| crystal | symmetry | functional | remark | ΔEf [eV per atom] | measured |
|---|---|---|---|---|---|
| LiVO2F2 | P21/c | r2SCAN | - | -2.84 | - |
| BaSrTe2 | R-3m, rhombohedral | PBE | - | -1.78 | - |
| K2PdP2 | Cmcm, orthorhombic | r2SCAN+rVV10 | - | -0.62 | - |
| BaHgGe2Se6 | P1, triclinic | PBE | - | -0.64 | - |
| Pb2SnI2Cl4 | R-3m, rhombohedral | r2SCAN+rVV10 | - | -1.09 | - |
| Ba8Pt3As | P-3m1, trigonal | r2SCAN | - | -0.78 | - |
| LiCuBr2 | I41/amd, tetragonal | r2SCAN+rVV10 | - | -0.95 | - |
| BiTaO4 | C2/c, monoclinic | HSE06 | - | -2.21 | - |
| Mn2FeIr | P4/mmm | r2SCAN | - | -0.25 | - |
| 1T-Sc2CCl2 | P-3m1 | r2SCAN+rVV10 | - | -1.88 | - |
| RbInO2 | I-42d, tetragonal | r2SCAN | - | -1.69 | - |
| Y5Sc3O12 | P-1, triclinic | r2SCAN | - | -3.82 | - |
| ZnAl2Te4 | C2/m, monoclinic | r2SCAN+rVV10 | - | -0.48 | - |
| Si3B7C3P7 | R3m | PBE | - | -0.32 | - |
| CuAg3Br4 | Pm-3m, cubic | r2SCAN | - | -0.45 | - |
| Ba3Fe2RuO9 | R-3m | r2SCAN | - | -2.20 | - |
| Ba2Bi | I4/mmm, tetragonal | PBEsol | - | -0.83 | - |
| cubic Laves phase ScIr2 | - | r2SCAN | - | -0.81 | formation enthalpy = -198.9 kJ/mol (powder, direct synthesis calorimetry) |
| AgLiH4N2 | Fdd2 | revPBE | doubtful: it includes the strain energy of another functional's geometry | -0.16 | - |
| YPt2Sn | Fm-3m, cubic | LAK | - | -0.90 | - |
| Rb2Mo2O7 | Ama2, orthorhombic | r2SCAN+rVV10 | - | -2.26 | - |
| AgBe3AlS5 | P31m, trigonal | r2SCAN | - | -1.06 | - |
| NaSrIn8 | P4/mmm, tetragonal | r2SCAN | - | -0.28 | - |
| FrFeF3 | C2/c | HSE06 | - | -2.66 | - |
| rutile MgF2 | P42/mnm, tetragonal | r2SCAN+rVV10 | - | -3.87 | formation enthalpy = -1124.2 kJ/mol (sellaite, 298.15 K) |
| CaZrTcH6 | F-43m, cubic | PBEsol | - | -0.46 | - |
| LiCa2IO6 | R-3, rhombohedral | r2SCAN | - | -2.00 | - |
| LiNO3 | R-3c, rhombohedral | r2SCAN+rVV10 | - | -1.09 | formation enthalpy = -115.35 kcal/mol (298 K) |
| LuNi2B | P6222, hexagonal | r2SCAN | - | -0.55 | - |
| CsBiF6 | R-3, rhombohedral | r2SCAN+rVV10 | - | -2.45 | - |
| ScMgPt | Fddd, orthorhombic | PBE | - | -0.77 | - |
| Na4BiNiO6 | C2, monoclinic | r2SCAN+U | - | -1.50 | - |